Simulation summary

Pb4CdSe2Te3 (space group R3m) by LDA → wavenumber of the lowest-lying optical phonon at the Brillouin zone centre (negative if imaginary) 35.24 cm^-1
YSc3Ag2 (space group Pmc2_1) by r2SCAN → formation energy -0.19 eV/atom
TiCuSi2 (space group P4/nmm) by r2SCAN → computed band gap 0.00 eV
Rb3Ga2F9 (space group P6_3/mmc) by r²SCAN shifted to the HSE06 gap → direct-transition absorption onset at α = 1 × 10⁴ cm⁻¹ 8.39 eV, computed E_onset − E_g 0.07 eV, direct-transition absorption onset at α = 10 × 10⁴ cm⁻¹ 9.19 eV, direct contribution to the absorption coefficient at 589 nm 0.00 per μm, ideal solar cell efficiency η (thickness L = 0.5 μm, direct absorption) 0.0 %
scheelite-type potassium perrhenate, at 300 K by r2SCAN → intragranular κ_lat along the c axis (grain size 100 nm) 0.87 W/m-K
Tl5Pb3Br12 (space group P-62m) by r²SCAN+rVV10 → N(E_F) including spin-orbit coupling 0.67 per eV per atom
Ca2ScAg3 (space group P4/mmm) by r2SCAN → CIELAB lightness L* 80, CIE 1976 a* coordinate 2, CIE 1976 b* coordinate 11, chroma in the CIE L*a*b* colour space 12
V6N (space group P-31m), on the lattice of Ti6N by optB88-vdW → DOS within ~0.2 eV of E_F 1.772 states/eV per atom
TiPd2 (space group I4/mmm), (001) surface, ending in Pd over Ti by r2SCAN → outward shift δz of outer Pd atoms with respect to mid-slab -0.01 angstrom
Pt2PdGe4 (11-20) surface (space group R-3m), 9.9 Å film by r2SCAN → work function 4.75 eV
Sc5MgPt4 (space group P4/mmm) by r2SCAN → ε_2^inter(3 eV) 4.9, ε_2^inter(5 eV) 15
SrCaTeSe (space group R3m), v_Sr center by DD-RSH-CAM → (−/2−) charge transition level above the VBM 0.75 eV, (−/2−) charge transition level below the CBM 2.16 eV
BaDy2O4 (space group Pnma), at 600 K by r2SCAN → κ_L,a 2.3 W/m-K, phonon thermal conductivity along b 4.5 W/m-K, c-axis lattice thermal conductivity 2.1 W/m-K
Sr4Hf3SnO12 (space group P-1), N_O center, site 2i at 0.22 0.28 0.46 by r²SCAN with HSE06 band edges → zero-phonon line energy E_ZPL for capture of an electron by the defect with charge 0 3.68 eV, structural relaxation energy after a defect of charge 0 captures an electron 1.21 eV, mean energy of the phonons coupled to electron capture by a center of charge 0 52 meV, Huang–Rhys factor (lower bound) for electron capture in the 0 charge state 23.2, peak emission energy E_em for electron capture at charge 0 (if radiative) 2.47 eV
CsCl-type ruthenium aluminide by rVV10 → unit-cell edge length a 3.021 angstrom; vs experiment: a = 2.992 Å (diffraction)
LaCoNiP2 (space group I-4m2) by PBEsol+SOC → DOS within ~0.2 eV of E_F 0.876 states/eV per atom, max. atomic spin moment m_s 0.657 μB, magnitude of the largest atomic orbital magnetic moment 0.051 μB
Lu2Ti4O11 (space group C2/c), Cl on O's site, site 8f at 0.22 0.15 0.79 by r²SCAN with HSE06 band edges (remark: further charges may be stable) → no. of unpaired electrons for defect charge +1 0.00, no. of unpaired electrons for defect charge 0 1
CaNi2Al8 (100) surface (space group Pbam), Al-terminated, with CaNiAl3 beneath by r2SCAN → work function 3.86 eV
Sc2WC3 (space group Pbam) by r2SCAN → R at λ = 450 nm 39 %, R at λ = 550 nm 40 %, R at λ = 633 nm 47 %, R at λ = 650 nm 47 %
CePd2Ge (space group Pnma) by r2SCAN → ⟨V_Bader⟩(Ce) 20.4 Å³, ⟨V_Bader⟩(Pd) 20.1 Å³, ⟨V_Bader⟩(Ge) 17.2 Å³
LaCo2Si2 (space group I4/mmm), on the lattice of LaOs2Si2 by r2SCAN → DOS within ~0.2 eV of E_F 0.650 states/eV per atom, spin polarization P close to the Fermi level 20.20 %, max. atomic spin moment m_s 0.940 μB, orientationally averaged unscreened plasma frequency 4.125 eV, in-plane Drude plasma frequency 4.018 eV, Drude plasma energy ħω_p along the c axis 4.331 eV
orthorhombic TiSi(110) on top of tetragonal YSi2(101) by r²SCAN+rVV10 → interfacial work of separation 2.30 J m⁻², shortest interatomic distance across the interface 2.34 angstrom, Φ(TiSi) − Φ(YSi2) 0.76 eV
ThMo6Se8 (space group R-3) by r2SCAN → elastic shear modulus 50 GPa, elastic modulus (E) 127 GPa
wurtzite indium nitride, Sn_In center by r²SCAN with HSE06 band edges (remark: further charges may be stable; Its formation energy is below zero at every Fermi level, so either the crystal takes up this defect in bulk, or a competing phase that would limit it isn't listed) → (+/0) charge transition level above the VBM 0.67 eV, (+/0) charge transition level below the CBM 0.00 eV
Sc2InAl3N6 (space group P-3m1), -0.8% biaxial strain in the (0001) plane by r2SCAN → E_strained − E_unstrained 2.494 meV per atom, average of the two in-plane principal stresses (tension taken as positive) -4.719 GPa
tetragonal TlInSe2(211)/rhombohedral LiRhO2(10-14) heterostructure by r²SCAN+rVV10 with HSE06 band edges → VBM of TlInSe2 relative to LiRhO2 0.420 eV, CBM of TlInSe2 relative to LiRhO2 -2.01 eV
NaK3Br4 (space group Cmmm) by r2SCAN → conduction-band effective mass 0.38 m₀
BaRh2SiAs (space group Cmcm) by r2SCAN → crystal density 7.00 g/cm3, signed distance to the hull of all other phases (positive above) 62 meV per atom, cohesive energy (E_coh) 5.03 eV/atom, DOS(E_F) 0.53 per eV per atom
PaCu2Sn (space group P6_3/mmc) by r2SCAN → R at λ = 450 nm 46 %, R at λ = 550 nm 47 %, R at λ = 633 nm 53 %, R at λ = 650 nm 53 %
LiBa3Ir2O9 (space group P63/mmc) by HSE06 → largest magnitude of the magnetisation integrated over one Ir-centred atomic sphere 0.90 μB, largest magnitude of the magnetisation integrated over one O-centred atomic sphere 0.30 μB
cubic SrZrO3(100)/tetragonal BaTiO3(100) heterostructure by r²SCAN+rVV10 with HSE06 band edges → VBM of SrZrO3 relative to BaTiO3 -0.16 eV, CBM of SrZrO3 relative to BaTiO3 1.40 eV
YBi2FeO6 (space group R3) by HSE06 → largest magnitude of the magnetisation integrated over one Fe-centred atomic sphere 4.03 μB, largest magnitude of the magnetisation integrated over one O-centred atomic sphere 0.12 μB